YCrO₄ [I4₁/a, tetragonal] by r²SCAN+U -> B0 156 GPa [measured: bulk modulus 151 GPa (powder, XRD in diamond-anvil cell)]
Sm₂Ti₂O₅S₂ [I4/mmm, tetragonal] by r²SCAN -> B0 140 GPa
ScNiRhSi₂ [I4̄m2, tetragonal] by r²SCAN -> B0 165 GPa
TiAuIn₂ [P4/mmm, tetragonal] by PBEsol -> B0 113 GPa